## cubic tripotassium bismuthide
r2SCAN+rVV10 results
modulus of elasticity in shear: 8.1 GPa
elastic modulus: 20.4 GPa
Poisson coefficient: 0.26
density: 3.49 g cm⁻³
incompressibility K: 14.3 GPa
AU: 4.4
experiment: K3Bi (P63/mmc): density = 2.98 g/cm³

## LaMg₄Ag (Pmma)
r2SCAN results
single-crystal elastic constant C44: 30.5 GPa
single-crystal elastic constant C55: 26.8 GPa
single-crystal elastic constant C66: 48.0 GPa

## NiPtF6 (P-31c)
r2SCAN+U results
rms thermal displacement of Ni atoms parallel to c at 298 K: 0.077 Å
rms displacement of Ni perpendicular to c at 298 K: 0.080 Å
rms thermal displacement of Pt atoms parallel to c at 298 K: 0.066 Å
rms displacement of Pt perpendicular to c at 298 K: 0.070 Å
rms thermal displacement of F atoms parallel to c at 298 K: 0.107 Å
rms displacement of F perpendicular to c at 298 K: 0.098 Å

## Cs₂YScTe₄ (P3̄m1)
PBEsol results
incompressibility: 31 GPa

## a-Al₀.₇Pr₀.₃O₁.₅/4H-SiC interface
dielectric-dependent PBE0 results
remark: a learned potential made the glass; 4f levels left out
calculated forbidden gap width of the dielectric: 6.397 eV

## caesium tetrafluoroaluminate (P6̄2m)
r2SCAN+rVV10 results
mean atomic volume: 15.6 A^3/atom
experiment: volume = 16.12 Å³/atom (diffraction)

## CdGa4Sb4Se (R3m), -0.8% biaxial strain in the (0001) plane
PBEsol results
strain energy: 1.458 meV/atom
average in-plane stress (σxx + σyy)/2 (tensile > 0): -0.918 GPa

## Ba2AmTiO6 (Fm-3m)
r2SCAN shifted to the HSE06 gap results
photon energy at which the direct absorption coefficient reaches 10 μm⁻¹: 4.04 eV
coefficient of direct absorption for 589 nm light: 0.00 per μm
ideal solar cell efficiency for a 0.5 μm thick absorber with direct absorption only: 3.6 %

## silicon monotelluride (Cmc2₁)
r2SCAN+SOC results
remark: The undoped crystal's own electrons and holes change the coefficient by 10 μV/K or more up to 10¹⁸ per cm³ at 600 K and up to 10¹⁹ at 900 K, and the second set's often at heavier doping and lower temperature too. Those values, of which some even have their sign reversed, hang on the gap, and on giving electrons and holes the same relaxation time. r2SCAN usually makes a gap too narrow. HSE06 gives these bands a gap of 0.91 eV
300 K thermoelectric power (TEP) without doping: -386 uV/K
600 K thermoelectric power (TEP) without doping: -222 uV/K
900 K thermoelectric power (TEP) without doping: -156 uV/K

## Rb₂TlCu₂Cl₆ (P1̄)
r2SCAN+U+rVV10 results
band center ε_3d − EF of occupied Cu states: -1.96 eV
number of electrons in occupied 3p states per Cl atom: 5.6
band center ε_3p − EF of occupied Cl states: -3.07 eV

## GePb₁₀C (P3m1)
PBEsol results
incompressibility: 34 GPa

## amorphous Hf₃₃.₃₃O₆₆.₆₇, Bi_Hf
HSE06 results
remark: this method missed its lab check; a learned potential made the glass
spread (1σ) across sites of the vertical defect level above Ev for charge +1 to 0: 0.09 eV
spread (1σ) across sites of the vertical defect level above Ev for charge 0 to +1: 0.25 eV
spread (1σ) across sites of the vertical defect level above Ev for charge 0 to -1: 0.18 eV
spread (1σ) across sites of the vertical defect level above Ev for charge -1 to 0: 0.11 eV
spread (1σ) across sites of the vertical defect level above Ev for charge -2 to -1: 0.48 eV

## SnTe₃ (P4/mmm), (110) slab, 18.9 Å thick layer
HSE06 results
remark: doubtful: it includes the strain energy of another functional's geometry
γ_surf: 0.07 J/m^2

## boron monosulfide (Fm3̄m)
mBEEF results
remark: doubtful: it includes the strain energy of another functional's geometry
energy relative to the R3m phase: 1427 meV/atom

## CaLaGa₃S₇ (P2₁), Ho_Ca
HSE06 results
remark: 4f levels left out
(1+/1−) transition level above the valence band: 2.80 eV
(1+/1−) transition level below the conduction band: 0.53 eV

## Ca₅Au₂Sb₅ (C2/m)
r2SCAN+rVV10 results
bare Drude plasma energy: 2.45 eV
minimum Drude plasma frequency over polarization directions: 1.63 eV
energy of the lowest-lying plasmon: 13.05 eV
solar-weighted absorptance of an optically thick sample: 55 %
VLT (10 nm film): 28 %
bandwidth of hyperbolic dispersion: 0.14 eV

## Pt₃CuAg₂ (P3̄m1), (101̄1) slab, Ag termination above Pt and Ag
r2SCAN results
E_vac − EF: 4.78 eV

## BaPt₂InSn (P4/nmm)
r2SCAN results
density of states at the Fermi level with spin-orbit coupling: 0.42 per eV per atom

## ordered Mg₀.₅Zn₀.₅MoN₂ (P3̄m1)
r2SCAN+SOC results
r2SCAN band gap with spin-orbit coupling: 0.90 eV

## TiMn3Co4 (Im-3m)
r2SCAN results
interband contribution to ε2 at 3 eV: 25
interband contribution to ε2 at 5 eV: 7.6

## RhPdPt14 (Amm2)
r2SCAN results
density of states at the Fermi energy: 1.51 per eV per atom

## K₂AgPuCl₆ (P2₁/c)
r2SCAN+U results
centre of gravity of the occupied Pu 5f states with respect to the top of the valence band: -0.52 eV
number of electrons in occupied 3p states per Cl atom: 5.5
centre of gravity of the occupied Cl 3p states with respect to the top of the valence band: -2.81 eV

## B-Nb2O5 (C2/c), Ge on Nb's site
HSE06 results
(1+/0) donor level below the conduction band: 3.47 eV
(0/1−) acceptor level below the conduction band: 2.66 eV

## cerium iodosulfide (Pbca), 300 K
r2SCAN+rVV10 results
phonon thermal conductivity in the a direction inside one 100 nm grain: 1.3 W/(m K)
κL along b in a single 100 nm grain: 0.64 W/(m K)
grain-interior phonon thermal conductivity parallel to c at 100 nm grain size: 1.3 W/(m K)